Calculated properties

HSE06 run on Mg3Ca4H14 (No. 189), neutral hydrogen vacancy (12-fold site), 63-atom supercell, elemental reference states (remark: doubtful: it includes the strain energy of another functional's geometry) finished: defect formation energy = 1.34 eV
r2SCAN run on HfTiB3 (Cmcm) finished: elastic tensor component C44 = 245 GPa, elastic tensor component C55 = 177 GPa, elastic tensor component C66 = 222 GPa
r2SCAN run on CuAgAsO4 (No. 82) finished: shear modulus μ = 27.5 GPa, elastic modulus = 72.8 GPa, Poisson's ratio ν = 0.32, calculated density = 5.45 g/cm³, bulk modulus = 48.2 GPa, universal anisotropy index (5G_V/GR + KV/KR − 6) = 2.2
r2SCAN run on Y3Pd2Ag3 (P-62m) finished: shear modulus μ = 30.0 GPa, elastic modulus = 80.1 GPa, Poisson's ratio ν = 0.34, calculated density = 7.66 g/cm³, bulk modulus = 81.5 GPa, universal anisotropy index (5G_V/GR + KV/KR − 6) = 0.13
r2SCAN run on NbLiTeO6 (No. 146) finished: energy above the ground-state hull = 0.0 meV per atom, cohesion energy = 5.03 eV per atom, calculated density = 5.26 g/cm³, formation energy with SOC = -1.989 eV per atom
MACE-MPA-0 (machine-learned potential) run on PbLi2MgS4 (No. 121) finished: elastic tensor component C44 = 21.72 GPa, νH = 0.313, longitudinal sound velocity vl (polycrystalline) = 4.169 km/s, polycrystalline shear wave velocity = 2.177 km/s, θD^el = 253.8 K
r2SCAN run on K3AuGe4 (Pmmn) finished: volume = 30.4 Å3/atom [lab value: volume = 30.13 Å³/atom (diffraction)]
r2SCAN run on BiAu5Cu (No. 123) finished: average interband ε₂ between 800 and 2500 nm = 44
r2SCAN run on GaZn2BaP (No. 107) finished: nearest-neighbour bond length d(Ga–P) = 2.46 angstrom, nearest-neighbour bond length d(Zn–Ga) = 2.54 angstrom, nearest-neighbour bond length d(Ba–P) = 3.38 angstrom
r2SCAN run on RhSiTe (No. 14), (001) face, Te-terminated, with Si beneath finished: change in distance of the outermost Te atoms from the slab midplane on relaxation = 0.08 angstrom
r²SCAN+rVV10 run on CaN2H14B2 (No. 60), (001) face, H-terminated, with H and N beneath, from the bulk band edges finished: surface IP = 6.32 eV
r²SCAN+U run on CeFr2F6 (No. 164) finished: principal component of the electric field gradient at the francium site = -7.43 ×10²¹ V/m², asymmetry parameter η of the Fr EFG tensor = 0.00, principal component of the electric field gradient at the cerium site = 12.3 ×10²¹ V/m², asymmetry parameter η of the Ce EFG tensor = 0.00, principal component of the electric field gradient at the fluorine site = 2.18 ×10²¹ V/m², asymmetry parameter η of the F EFG tensor = 0.20
r²SCAN shifted to the HSE06 gap run on NbCu2EuSr2O8 (No. 140) finished: long-wavelength refractive index = 2.33, ε∞ = 5.43, n(589 nm) = 2.55, optical anisotropy Δn in the long-wavelength limit = 0.335, birefringence Δn at 589 nm = 0.518, direct absorption edge (α = 1 μm⁻¹) = 2.65 eV
r²SCAN+rVV10 run on Mn2Ca2Si2C (No. 139) finished: net magnetic moment μ = 0.00 μ_B/atom
SevenNet-0+D3(BJ) (machine-learned potential) run on GaBiO3 (No. 8), at p = 3 GPa finished: volume = 12.7 Å3/atom
r²SCAN+U run on Ac3CeO6 (No. 148) finished: average Bader charge of Ce = 2.07 e, average Bader charge of Ac = 2.22 e, average Bader charge of O = -1.46 e